Calculated properties

- monoclinic LaMnOSe2 (C2/m), evaluated at temperature T = 600 K: r2SCAN (remark: metallic, and in good metals electrons carry most of the heat; the lattice part leaves out scattering by electrons, so may be too high) lattice thermal conductivity κL in the a direction 1.7 W m-1 K-1, κL,b 2.0 W m-1 K-1, lattice thermal conductivity κl in the c direction 1.3 W m-1 K-1
- tetragonal IrPdP (P4/nmm): r2SCAN electronic density of states N(EF) with SO coupling 0.17 per eV per atom
- cubic Hf3TiN4 (Pm-3m), double counting: following, bands: pbesol, kelvin: 600: PBEsol+DMFT at 600 K DMFT magnetic-ion character of the band-edge states (lesser of the two edge values, 0 if there is no gap or a broad band defines it) 0.00 %
- CsTmZnTe3 (Cmcm), Pr on Tm's site, in the growth that favours it most: r²SCAN+rVV10 with HSE06 band edges formation energy (EF = Eg/2) 0.02 eV
- MoSi2(110)/HfTe5(010): r²SCAN+rVV10 ideal work of separation (W_sep) 0.808 J/m2, shortest nearest-neighbor distance across the interface 2.69 angstrom, contact potential across the interface -0.310 eV
- KNaCuSi4O10 (P-1): r2SCAN density of states effective mass for electrons 7.5 mₑ, Nc at 300 K 5.1e+20 cm⁻³, splitting between the lowest CB and the next like-spin CB 0.00 eV, energy separation to the opposite-spin conduction band minimum 1.96 eV, effective mass of holes 15 mₑ, hole density-of-states effective mass 7.5 mₑ
- triclinic C4H12Cu3Mo2N2O10 (P-1): r²SCAN+U+rVV10 average volume per atom 8.9 A^3/atom [observed: volume = 9.09 Å³/atom (150 K, diffraction)]
- cubic Sc3VO6 (Ia-3): HSE06 calculated direct band gap 3.18 eV
- trigonal In5GaSe3S3 (P3m1): rVV10 min. optical phonon freq. at Γ (imag. as negative) 16.37 cm^-1
- tetragonal TbMn4Al8 (I4/mmm): r2SCAN (remark: With all its spins parallel, the crystal lies 21 meV per spin above this order in r2SCAN, which is far less than in the model. So its spins don't follow the model, and none of these values can be relied on) average spin moment per Mn atom including induced moments 2.55 μ_B
- trigonal SrAgAlF6 (P-31c): r2SCAN 4d-projected electron count per Ag site in the occupied bands 10, occupied Ag 4d band centre relative to the VBM -0.59 eV, 3p-projected electron count per Al site in the occupied bands 0.5, occupied Al 3p band centre relative to the VBM -4.98 eV, 2p-projected electron count per F site in the occupied bands 5.7, occupied F 2p band centre relative to the VBM -3.72 eV
- monoclinic MnCrTeO6 (C2/c): r²SCAN+U shifted to the HSE06 gap RI (long-wavelength limit) 2.61, electronic dielectric constant 6.81, refractive index at a wavelength of 589 nm 2.24, Δn (long-wavelength limit) 0.299, Δn at 589 nm 0.614, direct absorption edge (α = 1 μm⁻¹) 1.50 eV
- triclinic KNa2MnCl6 (P1): r²SCAN+U+rVV10 θCW 2.9 K
- orthorhombic yttrium chromite: HSE06 calculated direct band gap 4.50 eV
- cubic BaMg (Pm-3m): r2SCAN shortest Ba–Mg bond length 3.79 angstrom
- NdScO3 (Pnma): LDA average volume per atom 12.4 A^3/atom [observed: volume = 12.91 Å³/atom (diffraction)]
- cubic TiCo5 (F-43m), biaxially strained by +0.75% in the (001) plane: PBEsol+DMFT largest persistent d-electron local moment in the paramagnet 1.309 μ_B, maximum equal-time d-shell moment 1.754 μ_B, quasiparticle mass enhancement 2.447
- CrC3N3H6S6 (R-3): r²SCAN+rVV10 electron eff. mass (ab plane) 1.9 mₑ, electron m* (∥ c) 2.8 mₑ
- C6H5Cl2NO (P21/c): HSE06 calculated bandgap 3.07 eV
- Mg2GeO4 (Fd-3m), temperature: 300, grain: 20: r2SCAN κL,c(300 K) from DFT (r2SCAN) + phonon BTE 33.72 W m-1 K-1
- monoclinic CuAsOSe (P21): r2SCAN bulk elastic modulus 24 GPa
- orthorhombic YPd4Sn (Pbam): r2SCAN 5p-projected electron count per Sn site in the occupied bands 2.8, occupied Sn 5p band center relative to the Fermi level -3.70 eV
- monoclinic Rb5F6 (C2/m): HSE06 calculated energy gap for one spin direction 8.19 eV
- orthorhombic ScMg5Pt6 (Cmmm): r2SCAN average Sc Bader charge 1.68 e, average Mg Bader charge 1.62 e, average Pt Bader charge -1.63 e
- hexagonal cadmium oxide (CdO) (P63/m): r²SCAN shifted to the HSE06 gap calculated blueshift of the absorption onset from the bandgap 0.02 eV, direct absorption edge (α = 10 μm⁻¹) 2.12 eV, α_direct at λ = 589 nm 9.9 per μm, ideal solar cell efficiency for a 0.5 μm thick absorber with direct absorption only 31.2 %
- orthorhombic KFeUSe3 (Cmcm): r²SCAN+rVV10 average volume per atom 26.3 A^3/atom
- orthorhombic Zr3Sn (Cmcm): PBEsol DOS near EF (about ±0.2 eV) 0.765 states/eV per atom
- chalcopyrite silver indium selenide (I-42d), F substituting for Se (FSe): HSE06 (remark: further charges may be stable) (+1/0) defect level above the top of the valence band 0.92 eV, (+1/0) defect level below the bottom of the conduction band 0.01 eV
- LuSAG (Lu3Sc2Al3O12): r2SCAN bulk elastic modulus 178 GPa
- triclinic NiAu2(CN)8·8H2O (P-1): r²SCAN+rVV10 shifted to the HSE06 gap direct absorption edge (α = 1 μm⁻¹) 5.28 eV, calculated blueshift of the absorption onset from the bandgap 0.38 eV, direct absorption edge (α = 10 μm⁻¹) 7.38 eV, α_direct at λ = 589 nm 0.00 per μm, ideal solar cell efficiency for a 0.5 μm thick absorber with direct absorption only 0.0 %
- Rb2PuI4Br2 (C2/m): r²SCAN+U average volume per atom 43.1 A^3/atom
- rhombohedral Zr2Co3Ge (R-3m): r2SCAN unsigned quadrupole coupling constant (QCC) of Co 12.2 MHz, highest pure quadrupole resonance frequency of cobalt 2.62 MHz, electric field gradient Vzz at Ge -2.56 ×10²¹ V/m², germanium electric field gradient (EFG) asymmetry parameter 0.00, unsigned quadrupole coupling constant (QCC) of Ge 12.1 MHz, highest pure quadrupole resonance frequency of germanium 2.02 MHz